At the r2SCAN level, ZrPdCuAl (space group F-43m) shows an interband ε$_2$ averaged over 800–2500 nm of 29.

According to HSE06, CdZn$_3$Se$_4$ (space group Amm2) has a calculated minimum direct energy gap of 2.03 eV and a calculated band gap including spin-orbit coupling of 1.93 eV. Experimentally, CdZn3Se4 (alloy, F-43m) has a band gap of 2.46 eV (film, 15 K, photoluminescence).

According to r²SCAN+U+rVV10, In$_5$Ti$_2$Cl$_{12}$ (space group C2/m) has a formation energy per atom of -1.35 eV per atom.

At the r2SCAN level, YCo$_2$Si$_4$ (space group Pnma) shows an optical absorption per unit volume of a small spherical particle in water between 400 and 700 nm of 9.8 μm²/μm³ and an optical absorption per unit volume of a small spherical particle in water between 700 and 1350 nm of 5.3 μm²/μm³.

According to r2SCAN, Fe5Ni2 (space group I4/mmm) has a percent change in lattice parameter a per 1% change in volume of 0.29 and a Δc/c (%) per 1% ΔV/V of 0.42.

At the r²SCAN+rVV10 level, CuV$_2$Se$_6$ (space group C2/m) shows a cell volume per atom of 20.3 A^3/atom.

According to r²SCAN+U, Ca$_2$FeWO$_6$ (space group P1) has a shear modulus of 44.0 GPa, a Young modulus of 118 GPa, a Poisson's coefficient ν of 0.34, a density of 5.75 g cm⁻³, a hydrostatic bulk modulus of 109 GPa and a universal elastic anisotropy index of 1.7.

At the r²SCAN+rVV10 with HSE06 band edges level, F on O's site in C15H10CdO6 (space group P2/c) (site 2e at 0 0.51 0.25, in equilibrium with the phases into which the crystal would decompose) (remark: further charges may be stable) shows a formation energy (charge +1, Fermi level at VBM) of -0.65 eV.

According to r2SCAN, Rh$_2$ZnSn$_4$ (space group R-3m) has a L* of 77, an a* of 4, a CIE b* of -1 and a C* value in CIELAB color space of 4.

At the HSE12s level, TiNiAs (space group P6$_3$/mmc) shows an electronic density of states near the Fermi level (within about 0.2 eV) of 0.298 states/eV per atom.

At the PET-OMAD-S (machine-learned potential) level, K$_2$PdPt$_2$Te$_4$ (space group Fmmm) shows a cell volume per atom of 29.9 A^3/atom.

According to r²SCAN+rVV10, Zr$_2$Ni (110) on top of Ni$_2$In$_3$ (10-10) has a work of interfacial separation of 3.73 J/m², a shortest interatomic distance across the interface of 2.55 Å and a Φ(Zr$_2$Ni) − Φ(Ni$_2$In$_3$) of -0.84 eV.